Computed values

## calcite-type ScBO3 [R-3c], Zr on Sc's site
r²SCAN with HSE06 band edges results
remark: further charges may be stable
no. of unpaired electrons for defect charge +1: 0.00
no. of unpaired electrons for defect charge 0: 1

## Ga6 Ni6 Sc1 [Immm]
r2SCAN meta-GGA results
Drude plasma frequency: 3.63 eV
rms electron group velocity at EF: 3.45 ×10⁵ m/s
ρ0λ product: 15.1 ×10⁻¹⁶ Ω m²
minimum plasma frequency: 2.58 eV
largest intraband plasma frequency: 4.98 eV
ρ0λ along the best axis: 9.27 ×10⁻¹⁶ Ω m²

## As2 C2 F12 N2 Te4 [P21/c], under 1 GPa
HSE06+D3(BJ) results
remark: doubtful
harmonic average of the effective mass of holes over crystal directions: 3.443 m0

## C2 Ca1 O6 Sr1 [Pmc21]
HSE06 hybrid DFT results
calculated minimum direct band gap: 6.89 eV

## Y3TlC [Pm-3m], on the lattice of Sc3TlC
DFT (PBEsol) results
DOS near EF (about ±0.2 eV): 0.254 states/eV per atom
modulus of rigidity (Hill average): 102.5 GPa
VRH Young's modulus: 259.0 GPa
elastic constant C11: 345.6 GPa
elastic constant C12: 101.7 GPa
elastic constant C44: 91.20 GPa

## anticotunnite dilithium oxide, substitutional antimony on the oxygen site
r²SCAN, against HSE06's band edges results
photon energy ħω_max at the maximum of the defect emission band: 3.03 eV
classical capture barrier height in the configuration coordinate diagram: 2.17 eV

## Ca3 Pt1 [Pnma]
r2SCAN meta-GGA results
density of states at the Fermi energy including spin-orbit interaction: 0.56 per eV per atom
cohesive energy Ec including the spin-orbit interaction: 3.47 eV per atom

## C14H12ClNO [Pc]
r²SCAN+rVV10 results
average partial charge on carbon by Bader partitioning: 0.11 e
average partial charge on hydrogen by Bader partitioning: 0.11 e
average partial charge on oxygen by Bader partitioning: -1.21 e
average partial charge on nitrogen by Bader partitioning: -1.34 e
average partial charge on chlorine by Bader partitioning: -0.27 e

## chalcopyrite cadmium silicon diphosphide
r2SCAN meta-GGA results
C11: 127 GPa
C12: 58.6 GPa
C13: 66.9 GPa
C33: 109 GPa
C44: 57.9 GPa
C66: 54.0 GPa

## Cu1 Hg1 O6 Se2 [P21/c]
r2SCAN meta-GGA results
energy above the convex hull: 0.0 meV per atom
cohesive energy Ec: 3.39 eV per atom
calculated density: 5.80 g cm⁻³
formation energy per atom including spin-orbit coupling: -0.742 eV per atom

## B4 Fe3 [Immm]
r2SCAN meta-GGA results
cell volume per atom: 7.7 Å^3/atom

## Y3Pd2PtIn3 [P-62m]
r2SCAN meta-GGA results
absorption cross section per unit volume of a small sphere in water from 400 to 700 nm: 17 μm²/μm³
absorption cross section per unit volume of a small sphere in water from 700 to 1350 nm: 6.8 μm²/μm³

## NpGa4 [Imma]
r2SCAN meta-GGA results
Np-projected spin moment magnitude from a calculation with spin-orbit coupling: 3.47 μ_B

## K5 Sb3 Sn1 [P21/c]
r²SCAN+rVV10 results
cell volume per atom: 37.6 Å^3/atom
measured: volume 37.59 Å³/atom (diffraction)

## CaPd3 [Pm-3m]
r2SCAN meta-GGA results
ΔEf: -0.52 eV per atom

## double perovskite Sr2ZnUO6
r2SCAN meta-GGA results
energy above the convex hull: 35 meV per atom
cohesive energy Ec: 5.77 eV per atom
calculated density: 6.89 g cm⁻³
formation energy per atom including spin-orbit coupling: -3.040 eV per atom

## perovskite LaTmO3, lanthanum vacancy, growth conditions giving the lowest defect formation energy
r²SCAN with HSE06 band edges results
E_form (EF at midgap): -0.89 eV

## Fe1 Ni1 Sn2 V2 [I-42d], neutral nickel vacancy, supercell size: 24 atoms, reference: pure elements
r2SCAN meta-GGA results
remark: doubtful: it includes the strain energy of another functional's geometry
E_f: 1.95 eV

## Y2Pt5Ga4 [Fmmm]
r2SCAN meta-GGA results
C44: 45.6 GPa
C55: 43.7 GPa
C66: 46.2 GPa

## Ag2 Ga2 S3 Se1 [C2]
G0W0@r²SCAN (with r²SCAN's spin-orbit coupling added) results
calculated offset of the smallest direct gap above the band gap in G0W0 with SOC: 0.00 eV

## Rh5 Ti4 Zr1 [P4/mmm]
r2SCAN meta-GGA results
remark: elastically unstable
C11: 184 GPa
C12: 211 GPa
C13: 170 GPa
C33: 276 GPa
C44: 55.6 GPa
C66: 57.6 GPa

## CrAu5 [Cm]
r2SCAN meta-GGA results
Drude plasma frequency: 5.21 eV
rms electron group velocity at EF: 7.50 ×10⁵ m/s
ρ0λ product: 14.4 ×10⁻¹⁶ Ω m²
minimum plasma frequency: 4.94 eV
largest intraband plasma frequency: 5.41 eV
ρ0λ along the best axis: 13.4 ×10⁻¹⁶ Ω m²

## Pb2 Pu1 Rb3 S6 [C2/m]
r²SCAN+rVV10 shifted to the HSE06 gap results
n (λ = 589 nm, E at 27° to c): 2.43
refractive index at 589 nm in a direction 27° from the b axis: 2.56
refractive index at 589 nm for light polarized almost perpendicular to the bc plane: 2.62

## Ni1 P4 Si3 [I-42m], T/K = 600
r2SCAN meta-GGA results
100 × F_cubic/F_harmonic at classical thermal displacements: 22
percentage share of four-phonon interactions in the scattering of heat-conducting phonons: 10
percent of lattice heat conduction due to interband phonon tunneling: 1